DFT results

Calculations on ScPd6Sn [P4/mmm] with r2SCAN yield an average volume per atom of 15.8 A^3/atom.
With HISS, we obtain for Ti₅Si [R32] an average volume per atom of 15.9 A^3/atom.
With r2SCAN+rVV10, we obtain for La₁₂Co₅Ru [C2/m] an average volume per atom of 29.9 A^3/atom.
Calculations on MgLiCuZn [F4̄3m] with LDA yield an average volume per atom of 14.1 A^3/atom.
Calculations on SrPdMnGe2 [I-4m2] with MACE-MPA-0 (machine-learned potential) yield an average volume per atom of 20.1 A^3/atom.
Calculations on Li₂Pt₃ [P6₃/mmc] with r2SCAN yield an average volume per atom of 14.1 A^3/atom.
With SG4, we obtain for NiCo2Ge2 [P4/mbm] an average volume per atom of 11.9 A^3/atom.
Calculations on SrCa3Au2P2 [Cm] with HSE06 yield an average volume per atom of 28.8 A^3/atom.
With r2SCAN+rVV10, we obtain for CuCrP₂S₆ (CCPS) [P2₁/c] an average volume per atom of 19.7 A^3/atom. When CuCrP2S6 (Pc) is measured, the volume is 19.53 Å³/atom (diffraction).
Calculations on Ni₃O₄ [Cmmm] with r2SCAN (remark: not the ground state; doubtful) yield an average volume per atom of 9.4 A^3/atom.
Calculations on LaMgSb2 [P4/nmm] with r2SCAN+rVV10 yield an average volume per atom of 27.9 A^3/atom.
Calculations on Mg₃Ta₂NbPt₆ [Cmmm] with HSE06 yield an average volume per atom of 15.7 A^3/atom.